Computed values

| Compound | Space group | Case | observed | Functional | Result |
|---|---|---|---|---|---|
| orthorhombic Mg4SSe2Te | C222 | +1.6% uniaxial strain along [001] | - | PBEsol | hole conductivity effective mass (directional harmonic mean) 1.373 mₑ; strain energy Es 0.490 meV atom⁻¹; tension-positive uniaxial stress 0.387 GPa |
| orthorhombic VTe2 (vanadium(IV) telluride) | Pnnm | - | VTe2 (C2/m): volume 24.47 Å³/atom (diffraction) | r2SCAN+rVV10 | atomic volume 26.3 Å3/atom |